orthorhombic PdCu2Zn8 in Imm2, #44 | r2SCAN | E_form -0.13 eV per atom
SrNdGaO4 in Pna21 | r2SCAN | E_form -2.95 eV per atom
hexagonal PdSiO2 in P6_3/mmc, #194 | r2SCAN (remark: the magnetic order is undecided) | largest site-resolved magnetic moment 0.21 μB | saturation magnetization 0.05 T | modulus of the electron spin polarization P(E_F) 46 % | magnetic energy difference ΔE = E_other − E_FM (lowest-energy other order) 0.0 meV per magnetic atom
cubic Zr3PS3 in I4_132, #214 | r2SCAN | pressure derivative of the band gap -11.4 meV/GPa | calculated volumetric deformation potential of the energy gap 0.97 eV | calculated logarithmic volume derivative of the minimum direct bandgap 0.51 eV | modulus of hydrostatic compression 85.2 GPa
AuInPd in F-43m | SevenNet-0 (machine-learned potential) | largest normal-mode wavenumber at the simulation cell's Brillouin-zone center 155.8 cm^-1
monoclinic AgPtTe4 in P2/m, #10 | r²SCAN+rVV10 | imaginary part of the interband dielectric function at 0.5 eV 74 | imaginary part of the interband dielectric function at 0.75 eV 57 | imaginary part of the interband dielectric function at 1 eV 43 | imaginary part of the interband dielectric function at 1.25 eV 36 | imaginary part of the interband dielectric function at 1.5 eV 32 | imaginary part of the interband dielectric function at 2 eV 26
amorphous CH (atomic ratio C:H = 93:7, density 2.408 g/cm³) | r²SCAN+rVV10 (remark: a learned potential made the glass) | 300 K min. thermal conductivity (Cahill-Pohl) 1.9 W/(m K) | high-temperature k_min from the Cahill model 3.9 W/(m K) | longitudinal sound velocity v_l 12.6 km s⁻¹ | shear-wave velocity V_S 7.24 km s⁻¹
orthorhombic Lu2ZrO5 in Cmcm, #63, F replacing O, site 8f at 0 0.05 0.62 | r²SCAN with HSE06 band edges | no-phonon line energy for hole trapping by the defect in charge state 0 4.80 eV | relaxation energy for hole capture in charge state 0 1.06 eV | mean energy of the phonons coupled to hole capture by a centre of charge 0 71 meV | HR factor S, lower limit (h⁺ capture, charge state 0) 15.0 | classical hole capture barrier (q = 0) 3.31 eV | emission peak energy for radiative hole capture in charge state 0 3.74 eV
monoclinic K2NaLiCu4Se4 in C2/m, #12 | rMS-RPBEl | hole conductivity effective mass (directional harmonic mean) 0.165 m_0
monoclinic K3VO3Se in P2_1/m, #11 | r2SCAN | convex hull distance ΔE_hull 0.0 meV/atom | atomization energy per atom 4.43 eV per atom | density 2.79 g cm⁻³
rhombohedral RbAcSe2 in R-3m, #166 | r²SCAN+rVV10 shifted to the HSE06 gap | long-wavelength refractive index 2.15 | electronic part of the relative permittivity (ε_el) 4.62 | index of refraction at 589 nm 2.26 | long-wavelength refractive-index anisotropy 0.095 | birefringence at a wavelength of 589 nm 0.122 | V-number 13
hexagonal Gd2O2S in P-3m1 | r2SCAN | largest sphere-integrated spin magnetic moment 6.86 μB; vs measured: ordered moment = 6.78 μB (powder, for Gd, 1.8 K, magnetisation plateau above 12 T)